Computed values

Ba3CaSe4 (space group P-3m1); DFT-PBE; average volume per atom 34.5 Å³ per atom
C$_3$GeSi$_2$ (space group Cmc2$_1$); DFT-HSE06; calculated E$_{gap}$ 3.24 eV
CeLu (space group R$\bar{3}$m); DFT-r2SCAN; mass per unit volume 9.22 g/cc; formation energy ΔE$_{cp}$ relative to the most competing phases 35 meV per atom; E$_{coh}$ 4.12 eV per atom; DOS(E$_F$) 1.43 per eV per atom
AlSiTe$_3$ (space group P$\bar{3}$1m), temperature: 300; r2SCAN+D4; vdW-corrected r2SCAN phonon thermal conductivity κ$_{ph}$ in the direction of best heat conduction at room temperature 6.5 W m-1 K-1; lattice thermal conductivity anisotropy κ$_{max}$/κ$_{min}$ at room temperature (dispersion-corrected r2SCAN) 6.5; isotropic average of the lattice thermal conductivity tensor at room temperature without isotopic disorder (phonon Boltzmann equation, r2SCAN meta-GGA) 4.81 W m-1 K-1; mean relative phonon linewidth at room temperature (dispersion-corrected r2SCAN) 2.0 %; 4ph scattering rate Γ$_{4ph}$ normalised by the total rate for heat-carrying modes at room temperature (BTE with r2SCAN force constants) 8 %; thermal-conductivity-weighted median phonon mean free path at room temperature from r2SCAN BTE calculations 55.8 nm
sudburyite (PdSb); PET-OMAD-S (machine-learned potential); average volume per atom 20.2 Å³ per atom; vs lab value: volume 20.10 Å³/atom (diffraction)
GePtS (space group R3); PBEsol, harmonic; softest optical mode frequency at q = 0 in GGA-PBEsol (negative if unstable) 108 cm-1; highest zone-centre vibrational frequency in PBEsol neglecting LO–TO splitting 358 cm-1; lowest phonon frequency at cell-doubling q-points (PBEsol, negative if imaginary) 70 cm-1; largest imaginary phonon frequency from PBEsol (shown as negative, 0 if none) 0 cm-1; highest phonon frequency calculated with PBEsol 364 cm-1; centroid of the PBEsol phonon density of states 221 cm-1
cubic Ba$_2$CaO$_6$W; DFT-r2SCAN; mass per unit volume 6.65 g/cc; E$_{coh}$ 6.19 eV per atom
AuCl$_4$Cs (space group C2/c); r2SCAN+rVV10; mass per unit volume 4.34 g/cc; E$_{coh}$ 2.85 eV per atom; vs lab value: density 4.118 g/cm³ (monoclinic)
C$_5$Mo$_3$V$_2$ (space group P6$_3$/mmc); DFT-PBE; mass per unit volume 7.62 g/cc; formation energy ΔE$_{cp}$ relative to the most competing phases 34 meV per atom; E$_{coh}$ 7.15 eV per atom; DOS(E$_F$) 0.40 per eV per atom
Ge2SSe (space group P21/m), sheet, 1 layer; rev-vdW-DF2; cleavage energy E$_{cl}$ 0.50 J/m2
hexagonal NiSe (space group P6$_3$/mmc); DFT-r2SCAN; mass per unit volume 7.08 g/cc; formation energy ΔE$_{cp}$ relative to the most competing phases -13 meV per atom; E$_{coh}$ 3.94 eV per atom; vs lab value: density 7.2 g/cm³ (hexagonal, 298 K); NiSe (phase not stated): cohesive energy 728 kJ/mol (heats of formation)
H$_4$Na$_2$Pd (space group I4/mmm); DFT-HSE06; calculated min. direct gap 3.46 eV
InPt$_4$Sm (space group F$\bar{4}$3m); DFT-r2SCAN; mass per unit volume 15.68 g/cc; formation energy ΔE$_{cp}$ relative to the most competing phases -10 meV per atom; DOS(E$_F$) 0.55 per eV per atom
NbO$_7$Sm$_3$ (space group Ama2); DFT-HSE06 (remark: 4f levels left out); calculated E$_{gap}$ 4.37 eV
AsHSi (space group I$\bar{4}$); r2SCAN+rVV10; net spin moment 0.00 μB/atom
CaCuP (space group P63/mmc); rSCAN (remark: doubtful); electronic density of states near the Fermi level (within about 0.2 eV) 0.048 states/eV per atom